Crystal  Symmetry  Case  observed  Theory  Remark  Result
Tl4S3  P21/c  (110) surface, ending in 3 Tl over TlS2, from the bulk band edges  -  r2SCAN+rVV10  -  surface EA 3.64 eV
amorphous Fe60B34Nb6  -  -  -  DFT-r2SCAN  a learned potential made the glass  material density 7.156 g/cm³; formation energy E_f -0.065 eV atom⁻¹
(010)-oriented Ca5Al2Bi6 surface  Pbam, No. 55  top layer Ca, then Bi  -  r2SCAN+rVV10  -  shift of the outer Ca atoms toward the vacuum, relative to the slab midplane -0.44 angstrom
Cd2AsCl2  P2_1/c, No. 14  H interstitial defect, in the growth that favours it most  -  r2SCAN+rVV10 with HSE06 band edges  -  defect formation energy with E_F halfway between the VBM and CBM 1.49 eV
Mn2TiSe6  C2/m, No. 12  -  -  r2SCAN+rVV10  -  closest Mn–Se contact distance 2.47 angstrom; closest Ti–Se contact distance 2.55 angstrom
lutetium nickel borocarbide  I4/mmm, No. 139  -  C11 = 293.9 GPa (77 K, ultrasonic phase method), C12 = 163.4 GPa (77 K, ultrasonic phase method)  LAK  -  isotropic modulus of rigidity 83.6 GPa; polycrystalline elastic modulus E 219 GPa; polycrystalline Poisson's ratio ν 0.312; elastic stiffness coefficient c11 292 GPa; elastic stiffness coefficient c12 179 GPa; elastic stiffness coefficient c13 119 GPa
NbNiTe2  Pmna, No. 53  -  -  r2SCAN+rVV10  -  ΔE_f -0.49 eV atom⁻¹
Ir3InB2  Pmma, No. 51  -  -  DFT-r2SCAN  -  D_calc 15.4 g/cm³
GdNiAl2  Cmcm  -  -  DFT-r2SCAN  -  V/N 18.0 Å³/atom
chromium dinitride  P-6m2, No. 187  -  -  DFT-r2SCAN  -  V/N 7.8 Å³/atom
Cr2O5  Pmmn  at 300 K  -  r2SCAN+U+rVV10  -  median group velocity v_g of the heat carriers in the direction of maximum thermal conductivity 2.6 km/s; median lifetime of heat-carrying phonons along the direction of highest thermal conductivity 5.4 ps
BaGe7P12  R-3, No. 148  -  band gap = 1.6 eV (powder, diffuse reflectance)  DFT-HSE06  -  calculated band-gap energy 1.62 eV